Rb3RhH6 in P-3m1 by HSE06 => theoretical minimum direct energy gap 3.26 eV
Rb2PbCrCl6 in P-1 by r2SCAN+rVV10 => theoretical minimum direct energy gap 1.73 eV
Hg2Zn2(SO4)3 in Cmcm by HSE06 => theoretical minimum direct energy gap 3.85 eV
SnCl2 in Fm-3m by HSE06 => theoretical minimum direct energy gap 4.55 eV; vs experiment: SnCl2 (Pnma): band gap 3.9 eV
CdV2O6 in Pm by HSE06 => theoretical minimum direct energy gap 4.00 eV
LiBPO4F in Cc by HSE06 => theoretical minimum direct energy gap 8.68 eV
RbPbBr3 in Cmcm by HSE06 => theoretical minimum direct energy gap 3.65 eV
BeGeN2 in Pmc21 by HSE06 => theoretical minimum direct energy gap 4.77 eV
ZnB2O4 in C2 by HSE06 => theoretical minimum direct energy gap 6.04 eV
ClF in Cm by HSE06 => theoretical minimum direct energy gap 3.66 eV
wurtzite GaP by r2SCAN => theoretical minimum direct energy gap 1.74 eV; vs experiment: GaP (P63mc): band gap 2.19 eV (nanostructure, film, 10 K, photoluminescence excitation)
Na3Cr3Ti2O10 in Cm by r2SCAN => theoretical minimum direct energy gap 2.24 eV